monoclinic Rb3SmP2S8 (space group P21, monoclinic)
functional: r2SCAN and r2SCAN+rVV10
RI for light linearly polarised in the direction θ = 43° (from z), φ = 180° (from x): 1.911
nb: 2.035
RI for light linearly polarised in the direction θ = 47° (from z), φ = 0° (from x): 2.047

Al2O3 (space group Pna21)
functional: DFT-r2SCAN
refractive index for polarisation parallel to the a-axis: 1.744
nb: 1.740
refractive index for light polarized along the c axis: 1.734
experimental value: Al2O3 (corundum, R-3c): refractive index 1.765 (single crystal, at 589 nm, along c, natural ruby, Cr-containing); Al2O3 (sapphire, R-3c): refractive index 1.76 (single crystal, at 1000 nm, in the basal plane)

CaY2SnO6 (space group R3)
functional: DFT-r2SCAN
no: 1.955
refractive index for light polarized along the c axis: 1.904

hexagonal calcium tin oxide Ca2Sn3O8 (space group P63mc, hexagonal)
functional: DFT-r2SCAN
no: 1.916
refractive index for light polarized along the c axis: 1.737

monoclinic Fe2SeS3 (space group Pm, monoclinic)
functional: DFT-r2SCAN
nb: 3.799
RI for light linearly polarised in the direction θ = 14° (from z), φ = 0° (from x): 4.045
RI for light linearly polarised in the direction θ = 76° (from z), φ = 180° (from x): 4.239

monoclinic CsCdPO4 (space group P21, monoclinic)
functional: DFT-r2SCAN
RI for light linearly polarised in the direction θ = 42° (from z), φ = 0° (from x): 1.637
RI for light linearly polarised in the direction θ = 48° (from z), φ = 180° (from x): 1.650
nb: 1.660

rhombohedral YInTeS (space group R3m, rhombohedral)
functional: r2SCAN and r2SCAN+rVV10
no: 2.977
refractive index for light polarized along the c axis: 3.197

monoclinic Na2MgSiO4 (space group Pc, monoclinic)
functional: DFT-r2SCAN
RI for light linearly polarised in the direction θ = 2° (from z), φ = 180° (from x): 1.547
RI for light linearly polarised in the direction θ = 88° (from z), φ = 0° (from x): 1.556
nb: 1.558
experimental value: Na2MgSiO4 (isometric): refractive index 1.523 (at 589 nm)

tetragonal magnesium zinc sulfide MgZn3S4 (space group I-42m, tetragonal)
functional: DFT-r2SCAN
no: 2.226
refractive index for light polarized along the c axis: 2.225

rhombohedral indium telluride In7Te10 (space group R32, rhombohedral)
functional: DFT-r2SCAN
no: 2.865
refractive index for light polarized along the c axis: 2.976

hexagonal tungsten molybdenum sulfide WMoS4 (space group P-6m2, hexagonal)
functional: r2SCAN and r2SCAN+rVV10
no: 3.731
refractive index for light polarized along the c axis: 2.367

cristobalite-type BPO4 (space group I-4)
functional: DFT-r2SCAN
no: 1.588
refractive index for light polarized along the c axis: 1.595
experimental value: refractive index 1.5947 (cristobalite type, at 589 nm, in the basal plane), refractive index 1.6117 (along c, extraordinary index at 400 nm)